Na2MnCl4 in No. 55 / r2SCAN meta-GGA / net magnetization: 0.00 μB/atom
chalcostibite CuSbS2, (100) face, 12.0-Å-thick slab / r2SCAN meta-GGA / γ_surf: 0.48 J/m^2
KSiF5 in No. 194 / DFT (PBE) / net magnetization: 0.00 μB/atom
In2(NO2)Cl5 in No. 1 / rev-vdW-DF2 / net magnetization: 0.00 μB/atom
NaGdF4 in No. 143 / DFT (PBE) / calculated density: 5.42 g/cc / energy above the lowest-energy combination of other phases: -35 meV per atom / cohesive energy E_c: 5.20 eV/atom
Mg2BiI in No. 166 / r2SCAN meta-GGA / minimum directional electron effective mass: 0.28 m0 / largest principal value of the conduction-band effective mass tensor: 0.94 m0 / electron DOS mass: 1.40 m0 / vertical energy gap from the conduction band edge to the next band up: 0.43 eV / smallest splitting between the lowest and next conduction bands near the conduction band minimum: 0.12 eV / effective hole mass m_h* along the direction of smallest mass: 0.49 m0
titanium-doped MoTe2 with a dopant concentration of 10^16.5 cm⁻³, annealed at 600 °C after growth at 800 °C, an anion share of 1 and a hydrogen partial pressure of 10^−4 bar / VASP (PBEsol with hybrid band edges) / log₁₀(solubility/cm⁻³): 19.45 / supersaturation of the dopant: -0.786 eV
rhombohedral Sb / DFT (PBEsol) / atomic volume: 29.6 Å³/atom [measured: volume 30.14 Å³/atom (diffraction)]
InBNAs in No. 160 / DFT (PBEsol) (remark: doubtful) / electronic density of states near the Fermi level (within about 0.2 eV): 0.187 states/eV per atom
MnB2 in No. 191, neutral oxygen at an interstitial site, supercell size: 24 atoms / SCAN / electronic density of states near the Fermi level (within about 0.4 eV): 0.250 states/eV per atom / electron spin polarization in an energy window around E_F: -1.37 % / M_tot per cell: 0.299 μB / largest atomic spin magnetic moment: 3.042 μB
AgAu in No. 123, (3,3) superlattice / PET-OMAD-S (machine-learned potential) / atomic volume: 16.8 Å³/atom
VCl3 in No. 70 / DFT (PBE) / calculated density: 2.55 g/cc / energy above the lowest-energy combination of other phases: 13 meV per atom / cohesive energy E_c: 3.70 eV/atom / DOS at E_F: 1.08 per eV per atom [measured: VCl3 (R-3): density 2.87 g/cm³ (X-ray density), cohesive energy 3.76 eV per atom (heats of formation)]
In3NbTe4 in No. 217 / r2SCAN meta-GGA / theoretical electronic band gap: 1.23 eV
Ag in Fm-3m / DFT (PBEsol) / electronic density of states near the Fermi level (within about 0.2 eV): 0.263 states/eV per atom / average v_F: 14.16 10⁵ m/s / shear modulus (VRH average): 34.87 GPa / E_VRH: 95.34 GPa / elastic modulus C11: 144.2 GPa / elastic modulus C12: 107.2 GPa [measured: shear modulus 30.3 GPa (fcc), Young's modulus 80 GPa (fcc), C11 124 GPa (single crystal, 300 K), C12 89.4 GPa (single crystal)]
MgZn2BN3 in No. 186 / HSE06 hybrid DFT / theoretical electronic band gap: 1.85 eV
BaAgAu in No. 187 / PBEsol with the coupling to phonons / linear specific heat coefficient: 2.68 mJ/(mol K²)